Computed values

We ran LC-ωPBE on monoclinic Bi2CdS4 in #12 (r2SCAN+rVV10 optimized structure) and found that its calculated band gap is 6.24 eV.
We ran DFT-HSE06 on tetragonal EuGdV2O8 in #119 and found that its calculated band gap is 3.46 eV.
We ran DFT-HSE06 on L12 NbIr3 (+2% [111] uniaxial strain) and found that its calculated band gap is 0.00 eV.
We ran DFT-HSE06 on rhombohedral Al4C3 in R-3m (+2.4% uniaxial strain along [11-20], other dimensions held) and found that its calculated band gap is 1.92 eV. In experiments on unstrained Al4C3 (R-3m), the band gap is 2.3 eV (single crystal, optical absorption).
When monoclinic C14H9Cu2N5S2 in #4 is calculated with DFT-HSE06, the calculated band gap is 2.37 eV.
When monoclinic CuCo3(PO4)4 in #6 is calculated with DFT-HSE06, the calculated band gap is 1.60 eV.
When monoclinic Ti6C3S2 in #12 (under biaxial strain of -1% in the (100) plane) is calculated with DFT-PBEsol, the calculated band gap is 0.00 eV.
When XeF4 in I4/m is calculated with DD-r²SCANH, the calculated band gap is 7.90 eV.
When 2H-molybdenum ditelluride in #194 is calculated with HISS, the calculated band gap is 1.23 eV. Experiment gives MoTe2 (P63/mmc) a band gap of 0.88 eV (2H, 300 K, infrared measurement at ambient conditions).
When monoclinic Ca3Ga2P4 in #15 is calculated with DFT-HSE06, the calculated band gap is 1.68 eV.
When BaSrTa2O7 in Immm is calculated with DFT-HSE06, the calculated band gap is 3.76 eV.
When monoclinic C2H6Zn in #14 (with the lattice vectors of C2H6Hg) is calculated with HSE06+D3(BJ), the calculated band gap is 5.37 eV.